Calculated properties

Compound	Space group	System	Functional	Result	expt.
Ni2CuIn	No. 123	-	DFT-PBEsol	lowest ω_opt(Γ) (< 0 if imaginary) 125.4 cm-1; average linear CTE at 300 K 13.48 ppm/K; thermodynamic Grüneisen parameter γ_th at 300 K 2.146; heat capacity at constant pressure (300 K) 97.84 J/(mol K); entropy at 298.15 K 132.60 J/(mol K)	-
B2PSb	No. 160	-	PET-OMAD-S (machine-learned potential)	lowest ω_opt(Γ) (< 0 if imaginary) 139.8 cm-1; average linear CTE at 300 K 3.702 ppm/K; linear thermal expansion coefficient perpendicular to the c axis at 300 K 6.384 ppm/K; c-axis coefficient of thermal expansion (CTE) at 300 K -1.662 ppm/K; thermodynamic Grüneisen parameter γ_th at 300 K 0.725; heat capacity at constant pressure (300 K) 69.28 J/(mol K)	-
scheelite-type YVO4	-	-	DFT-r2SCAN	lowest ω_opt(Γ) (< 0 if imaginary) 153.4 cm-1; average linear CTE at 300 K 6.311 ppm/K; thermodynamic Grüneisen parameter γ_th at 300 K 1.132; heat capacity at constant pressure (300 K) 111.00 J/(mol K); entropy at 298.15 K 106.56 J/(mol K)	YVO4 (I41/amd): linear thermal expansion coefficient = 7.3 10⁻⁶/K; YVO4 (zircon, I41/amd): heat capacity = 115 J/(mol K) (298 K)
CaZn2As2	P-3m1	-	PET-OMAD-S (machine-learned potential)	lowest ω_opt(Γ) (< 0 if imaginary) 71.11 cm-1; average linear CTE at 300 K 15.77 ppm/K; linear thermal expansion coefficient perpendicular to the c axis at 300 K 9.392 ppm/K; c-axis coefficient of thermal expansion (CTE) at 300 K 28.53 ppm/K; thermodynamic Grüneisen parameter γ_th at 300 K 1.503; heat capacity at constant pressure (300 K) 121.55 J/(mol K)	-
RhAs2	P21/c	-	DFT-PBEsol	lowest ω_opt(Γ) (< 0 if imaginary) 98.57 cm-1; average linear CTE at 300 K 6.684 ppm/K; thermodynamic Grüneisen parameter γ_th at 300 K 1.368; heat capacity at constant pressure (300 K) 69.33 J/(mol K); entropy at 298.15 K 83.58 J/(mol K)	-
TiO2(B) (TiO2)	C2/m	-	PET-OMAD-S (machine-learned potential)	lowest ω_opt(Γ) (< 0 if imaginary) 115.2 cm-1; average linear CTE at 300 K 3.966 ppm/K; thermodynamic Grüneisen parameter γ_th at 300 K 0.837; heat capacity at constant pressure (300 K) 56.31 J/(mol K); entropy at 298.15 K 52.02 J/(mol K)	TiO2 (phase not stated): linear thermal expansion coefficient = 8.7 10⁻⁶/K (ceramic, 293 to 1273 K), heat capacity = 56.7 J/(mol K) (298 K); TiO2 (rutile, P42/mnm): Grüneisen parameter = 1.65 (293 K), standard entropy = 50.4 J/(mol K) (298 K, quoted experimental value)
TaIrSi	No. 216	-	DFT (LDA)	lowest ω_opt(Γ) (< 0 if imaginary) 204.8 cm-1; average linear CTE at 300 K 4.694 ppm/K; thermodynamic Grüneisen parameter γ_th at 300 K 1.501; heat capacity at constant pressure (300 K) 68.40 J/(mol K); entropy at 298.15 K 84.45 J/(mol K); signed birefringence (n_ε − n_ω) 0.000	-
Mo2RhCu	No. 47	-	PET-OMAD-S (machine-learned potential)	lowest ω_opt(Γ) (< 0 if imaginary) 91.39 cm-1; average linear CTE at 300 K 9.534 ppm/K; thermodynamic Grüneisen parameter γ_th at 300 K 2.401; heat capacity at constant pressure (300 K) 96.12 J/(mol K); entropy at 298.15 K 128.44 J/(mol K)	-
Hf3SnO8	P-43m	-	PET-OMAD-S (machine-learned potential)	lowest ω_opt(Γ) (< 0 if imaginary) 110.1 cm-1; average linear CTE at 300 K 7.542 ppm/K; thermodynamic Grüneisen parameter γ_th at 300 K 1.733; heat capacity at constant pressure (300 K) 232.3 J/(mol K); entropy at 298.15 K 241.3 J/(mol K)	Hf3SnO8 (alloy, Pbcn): linear thermal expansion coefficient = 4 10⁻⁶/K (303 to 1073 K, approximate mean over 30 to 800 degC)
ordered PtS0.5Se0.5	No. 115	-	DFT-r2SCAN	lowest ω_opt(Γ) (< 0 if imaginary) 98.97 cm-1; average linear CTE at 300 K 4.119 ppm/K; linear thermal expansion coefficient perpendicular to the c axis at 300 K 3.280 ppm/K; c-axis coefficient of thermal expansion (CTE) at 300 K 5.797 ppm/K; thermodynamic Grüneisen parameter γ_th at 300 K 0.812; heat capacity at constant pressure (300 K) 45.22 J/(mol K)	-
calcite-type MgCO3	-	-	DFT-r2SCAN	lowest ω_opt(Γ) (< 0 if imaginary) 222.9 cm-1; average linear CTE at 300 K 10.18 ppm/K; thermodynamic Grüneisen parameter γ_th at 300 K 1.329; heat capacity at constant pressure (300 K) 75.10 J/(mol K); entropy at 298.15 K 62.60 J/(mol K)	linear thermal expansion coefficient = 11 10⁻⁶/K (calcite), Grüneisen parameter = 1.4 (magnesite, macroscopic thermodynamic value), heat capacity = 75.52 J/(mol K) (298 K), standard entropy = 65.7 J/(mol K) (298 K)
Mg4SeTe3	Cmmm	-	DFT-PBEsol	lowest ω_opt(Γ) (< 0 if imaginary) 36.04 cm-1; average linear CTE at 300 K 19.66 ppm/K; thermodynamic Grüneisen parameter γ_th at 300 K 1.929; heat capacity at constant pressure (300 K) 197.84 J/(mol K); entropy at 298.15 K 307.04 J/(mol K)	-
Si7C	I-42m	-	DFT-PBEsol	lowest ω_opt(Γ) (< 0 if imaginary) 156.7 cm-1; average linear CTE at 300 K 2.171 ppm/K; thermodynamic Grüneisen parameter γ_th at 300 K 0.405; heat capacity at constant pressure (300 K) 150.72 J/(mol K); entropy at 298.15 K 139.12 J/(mol K)	-
Sc2InN3	No. 10	-	DFT-PBEsol	lowest ω_opt(Γ) (< 0 if imaginary) 119.3 cm-1; average linear CTE at 300 K 8.929 ppm/K; thermodynamic Grüneisen parameter γ_th at 300 K 1.907; heat capacity at constant pressure (300 K) 120.90 J/(mol K); entropy at 298.15 K 114.06 J/(mol K)	-
Ba2ScHfO6	No. 225	-	DFT-r2SCAN	lowest ω_opt(Γ) (< 0 if imaginary) 95.93 cm-1; average linear CTE at 300 K 7.265 ppm/K; thermodynamic Grüneisen parameter γ_th at 300 K 1.306; heat capacity at constant pressure (300 K) 217.1 J/(mol K); entropy at 298.15 K 261.2 J/(mol K)	-
BC8 Si	-	at 4 GPa	DFT-r2SCAN	lowest ω_opt(Γ) (< 0 if imaginary) 172.3 cm-1; heat capacity at constant pressure (300 K) 19.98 J/(mol K); entropy at 298.15 K 19.70 J/(mol K)	Si (Fd-3m) at ambient pressure: heat capacity = 19.9 J/(mol K) (300 K, listed as cv), standard entropy = 18.7 J/(mol K) (298.2 K, heat capacity integration)
ordered BaS0.5Se0.5	No. 166	-	PET-OMAD-S (machine-learned potential)	lowest ω_opt(Γ) (< 0 if imaginary) 71.13 cm-1; average linear CTE at 300 K 15.25 ppm/K; linear thermal expansion coefficient perpendicular to the c axis at 300 K 12.39 ppm/K; c-axis coefficient of thermal expansion (CTE) at 300 K 20.99 ppm/K; thermodynamic Grüneisen parameter γ_th at 300 K 1.554; heat capacity at constant pressure (300 K) 49.64 J/(mol K)	-
CuHg2GaS4	I-4	-	DFT-r2SCAN	lowest ω_opt(Γ) (< 0 if imaginary) 34.83 cm-1; average linear CTE at 300 K 7.053 ppm/K; thermodynamic Grüneisen parameter γ_th at 300 K 0.851; heat capacity at constant pressure (300 K) 185.04 J/(mol K); entropy at 298.15 K 293.20 J/(mol K)	-
CoBi	No. 194	-	DFT-PBEsol	lowest ω_opt(Γ) (< 0 if imaginary) 108.4 cm-1; average linear CTE at 300 K 12.59 ppm/K; linear thermal expansion coefficient perpendicular to the c axis at 300 K 14.98 ppm/K; c-axis coefficient of thermal expansion (CTE) at 300 K 7.814 ppm/K; thermodynamic Grüneisen parameter γ_th at 300 K 2.067; heat capacity at constant pressure (300 K) 50.36 J/(mol K)	-
SrAgAs	No. 194	-	DFT-r2SCAN	lowest ω_opt(Γ) (< 0 if imaginary) 61.02 cm-1; average linear CTE at 300 K 15.33 ppm/K; linear thermal expansion coefficient perpendicular to the c axis at 300 K 14.04 ppm/K; c-axis coefficient of thermal expansion (CTE) at 300 K 17.92 ppm/K; thermodynamic Grüneisen parameter γ_th at 300 K 1.487; heat capacity at constant pressure (300 K) 74.25 J/(mol K)	-
Ag3VTe4	P-43m	-	DFT-r2SCAN	lowest ω_opt(Γ) (< 0 if imaginary) 33.94 cm-1; average linear CTE at 300 K 13.12 ppm/K; thermodynamic Grüneisen parameter γ_th at 300 K 0.651; heat capacity at constant pressure (300 K) 193.92 J/(mol K); entropy at 298.15 K 356.24 J/(mol K)	-
Be2PN3	Cmc21	-	DFT-PBEsol	lowest ω_opt(Γ) (< 0 if imaginary) 315.7 cm-1; average high-frequency dielectric constant 4.673; average linear CTE at 300 K 3.702 ppm/K; thermodynamic Grüneisen parameter γ_th at 300 K 0.950; heat capacity at constant pressure (300 K) 74.64 J/(mol K); entropy at 298.15 K 39.984 J/(mol K)	linear thermal expansion coefficient = 6.57 10⁻⁶/K (323 to 1173 K, high-temperature powder X-ray diffraction)
CuAu-type CuInTe2	-	-	PET-OMAD-S (machine-learned potential)	lowest ω_opt(Γ) (< 0 if imaginary) 42.65 cm-1; average linear CTE at 300 K 8.486 ppm/K; thermodynamic Grüneisen parameter γ_th at 300 K 0.916; heat capacity at constant pressure (300 K) 97.44 J/(mol K); entropy at 298.15 K 175.80 J/(mol K)	CuInTe2 (I-42d): linear thermal expansion coefficient = 7.1 10⁻⁶/K, standard entropy = 180.8 J/(mol K) (298 K, integrated from measured Cp, low-temperature calorimetry)
Mg3GaN	No. 221	-	PET-OMAD-S (machine-learned potential)	lowest ω_opt(Γ) (< 0 if imaginary) 148.3 cm-1; average linear CTE at 300 K 14.99 ppm/K; thermodynamic Grüneisen parameter γ_th at 300 K 1.407; heat capacity at constant pressure (300 K) 111.70 J/(mol K); entropy at 298.15 K 132.20 J/(mol K)	-
Sc3SnO	No. 221	-	PET-OMAD-S (machine-learned potential)	lowest ω_opt(Γ) (< 0 if imaginary) 156.6 cm-1; average linear CTE at 300 K 11.93 ppm/K; thermodynamic Grüneisen parameter γ_th at 300 K 1.649; heat capacity at constant pressure (300 K) 113.55 J/(mol K); entropy at 298.15 K 138.75 J/(mol K)	-
ordered Ga0.75Al0.25P0.5Sb0.5	No. 35	-	PET-OMAD-S (machine-learned potential)	lowest ω_opt(Γ) (< 0 if imaginary) 63.08 cm-1; average linear CTE at 300 K 4.782 ppm/K; thermodynamic Grüneisen parameter γ_th at 300 K 0.569; heat capacity at constant pressure (300 K) 45.60 J/(mol K); entropy at 298.15 K 63.68 J/(mol K)	-
HfSn2GeO8	No. 35	-	PET-OMAD-S (machine-learned potential)	lowest ω_opt(Γ) (< 0 if imaginary) 85.21 cm-1; average linear CTE at 300 K 4.180 ppm/K; thermodynamic Grüneisen parameter γ_th at 300 K 0.923; heat capacity at constant pressure (300 K) 226.7 J/(mol K); entropy at 298.15 K 219.1 J/(mol K)	-
BaSr3Pd	No. 221	-	DFT-PBEsol	lowest ω_opt(Γ) (< 0 if imaginary) 41.41 cm-1; average linear CTE at 300 K 13.77 ppm/K; thermodynamic Grüneisen parameter γ_th at 300 K 0.882; heat capacity at constant pressure (300 K) 127.35 J/(mol K); entropy at 298.15 K 264.95 J/(mol K)	-
CdAlAsTe	No. 160	-	DFT-PBEsol	lowest ω_opt(Γ) (< 0 if imaginary) 39.16 cm-1; average linear CTE at 300 K 4.748 ppm/K; thermodynamic Grüneisen parameter γ_th at 300 K 0.543; heat capacity at constant pressure (300 K) 93.96 J/(mol K); entropy at 298.15 K 150.48 J/(mol K)	-
TaB2	No. 59	-	DFT-r2SCAN	lowest ω_opt(Γ) (< 0 if imaginary) 142.1 cm-1; average linear CTE at 300 K 4.741 ppm/K; thermodynamic Grüneisen parameter γ_th at 300 K 1.288; heat capacity at constant pressure (300 K) 53.40 J/(mol K); entropy at 298.15 K 49.17 J/(mol K)	TaB2 (P6/mmm): linear thermal expansion coefficient = 8.5 10⁻⁶/K, standard entropy = 44.4 J/(mol K) (298 K); TaB2 (hexagonal, P6/mmm): heat capacity = 48.1 J/(mol K) (298 K)
MgGa2PbN4	No. 121	-	DFT-PBEsol	lowest ω_opt(Γ) (< 0 if imaginary) 134.0 cm-1; average linear CTE at 300 K 4.356 ppm/K; thermodynamic Grüneisen parameter γ_th at 300 K 0.793; heat capacity at constant pressure (300 K) 149.68 J/(mol K); entropy at 298.15 K 151.36 J/(mol K)	-
AuAgSn	No. 216	-	DFT-r2SCAN	lowest ω_opt(Γ) (< 0 if imaginary) 105.7 cm-1; average linear CTE at 300 K 12.97 ppm/K; thermodynamic Grüneisen parameter γ_th at 300 K 1.797; heat capacity at constant pressure (300 K) 75.66 J/(mol K); entropy at 298.15 K 149.28 J/(mol K)	-